DFT results

The (110) facet of orthorhombic CrInS4Zn [Imma] (terminated by a half layer of Zn over S, from the bulk band edges) was studied in DFT-r2SCAN, where its surface electron affinity equals 4.59 eV.

Within DFT-r2SCAN, the (100) facet of Ruddlesden-Popper Ca3O7Ru2 (terminated by O over Ca) is found to have a mean in-plane tensile surface stress of 0.8 N/m.

Within r2SCAN+rVV10, rhombohedral HoInTe2 [R-3m] is found to have a mean atoms-in-molecules (AIM) charge on Ho of 1.75 e, a mean atoms-in-molecules (AIM) charge on In of 0.57 e and a mean atoms-in-molecules (AIM) charge on Te of -1.16 e.

Ti2Au2C [R-3m] was studied in MACE-MPA-0 (machine-learned potential), where its mean atomic volume equals 15.0 Å³/atom.

orthorhombic Cu2NiPd3 [Cmmm] was studied in DFT-PBEsol, where its B0 equals 191 GPa.

Sc6OsZn5 [Cmmm] was studied in DFT-r2SCAN, where its ħω_p equals 3.41 eV, its root-mean-square Fermi velocity equals 3.55 ×10⁵ m/s, its resistivity–mean free path product (ρλ) equals 16.2 ×10⁻¹⁶ Ω m², its minimum plasma frequency equals 3.20 eV, its largest principal plasma frequency equals 3.69 eV and its ρ × λ (best axis) equals 13.7 ×10⁻¹⁶ Ω m².

monoclinic ordered Sn0.125Ge0.125Si0.75 [Pm] was studied in GFN1-xTB (tight binding), where its softest optical mode frequency at q = 0 (negative if unstable) equals 40.00 cm-1.

Within r2SCAN+U+rVV10, monoclinic Cl7FeS [P21/c] is found to have a ΔE to next VB (same spin) of 0.00 eV.

trigonal Se [P3121] (+1% uniaxial strain along [0001]) was studied in rVV10, where its softest optical mode frequency at q = 0 (negative if unstable) equals 112.8 cm-1, its lattice thermal conductivity (κxx + κyy + κzz)/3 at 300 K equals 2.741 W/mK, its κL perpendicular to c at 300 K equals 1.605 W/mK, its lattice thermal conductivity κL along c at 300 K equals 5.014 W/mK and its isotopically pure lattice thermal conductivity κ_pure at 300 K, averaged over x, y and z equals 2.803 W/mK. In the lab, unstrained Se (P3121) shows a thermal conductivity of 2 W/(m K) (298 K). In the lab, unstrained Se (P3221) shows a thermal conductivity of 4.52 W/(m K) (along c, 300 K, recommended value from a compilation of measurements). In the lab, unstrained Se (gray (trigonal), P3121) shows a thermal conductivity of 1.31 W/(m K) (in the basal plane, 298 K).

Within DFT-HSE06, tetragonal As2Mg4PRb [P4/mmm] is found to have a calculated energy gap of 1.84 eV.

Within r2SCAN+rVV10, triclinic CuO16S2Sb6 [P-1] is found to have a shear modulus of 21.7 GPa, a tensile modulus of 55.9 GPa, a Poisson's ratio ν of 0.29, a volumetric mass density of 5.10 g/cc, a bulk modulus B of 43.4 GPa and a universal anisotropy index A^U of 1.4.

monoclinic AmF7Ge [P21] was studied in DFT-r2SCAN, where its ⟨V_Bader⟩(Am) equals 17.2 Å^3, its ⟨V_Bader⟩(Ge) equals 5.4 Å^3 and its ⟨V_Bader⟩(F) equals 14.5 Å^3.